Computed values

Nb4Sn (Cmmm) / r²SCAN with the coupling to phonons / r2SCAN Sommerfeld coefficient 24.77 mJ/(mol K²); vs measured: Nb4Sn (phase not stated): Sommerfeld coefficient 29 mJ/(mol K²) (8 K)
rocksalt CTi / r²SCAN with the coupling to phonons / r2SCAN Sommerfeld coefficient 0.71 mJ/(mol K²); vs measured: Sommerfeld coefficient 0.51 mJ/(mol K²) (B1 (NaCl type))
NaCl-type CHf / r²SCAN with the coupling to phonons / r2SCAN Sommerfeld coefficient 0.65 mJ/(mol K²); vs measured: Sommerfeld coefficient 0.75 mJ/(mol K²) (B1 (NaCl type))
B12Zr (Fm-3m) / r²SCAN with the coupling to phonons / r2SCAN Sommerfeld coefficient 4.93 mJ/(mol K²); vs measured: Sommerfeld coefficient 4.4 mJ/(mol K²) (at low temperatures, from the heat capacity, on a single crystal)
B1 CZr / r²SCAN with the coupling to phonons / r2SCAN Sommerfeld coefficient 0.73 mJ/(mol K²); vs measured: Sommerfeld coefficient 0.75 mJ/(mol K²) (nearly stoichiometric, composition closest to 1:1)
hcp Re (P63/mmc) / r²SCAN with the coupling to phonons / r2SCAN Sommerfeld coefficient 3.00 mJ/(mol K²); vs measured: Sommerfeld coefficient 2.45 mJ/(mol K²) (low-temperature calorimetry)
As3Sn4 (R-3m) / r²SCAN with the coupling to phonons / r2SCAN Sommerfeld coefficient 7.14 mJ/(mol K²); vs measured: Sommerfeld coefficient 6.657 mJ/(mol K²) (in a structure assigned to a non-centrosymmetric group, from 0.37 to 2 K, by heat capacity, on a single crystal)
Nb2AlC MAX phase (P63/mmc) / r²SCAN with the coupling to phonons / r2SCAN Sommerfeld coefficient 4.94 mJ/(mol K²); vs measured: Sommerfeld coefficient 6 mJ/(mol K²) (MAX phase, low-temperature heat capacity)